PET-OMat-S (machine-learned potential) predicts that monoclinic Al2 La2 S1 Se3 in Pm has a Debye temperature from elastic constants of 294.0 K. r2SCAN+rVV10 gives RbSnH in P21/m an effective mass of holes at 12° to the ab-plane normal of 0.46 m0, an effective hole mass parallel to b of 1.8 m0 and a hole effective mass m_h* at 12° from [100] of 5.1 m0. DD-RSH-CAM with spin-orbit coupling gives monoclinic Al2 Ga1 N3 in Cm a computed electronic band gap of 5.41 eV. Experiment gives Al2 Ga1 N3 (alloy, P63mc) a band gap of 4.87 eV (film, optical transmittance and reflectance). r²SCAN predicts that cubic Au1 Sb1 Ti6 in Pm-3 has a magnetic moment per atom of 0.00 μ_B/atom.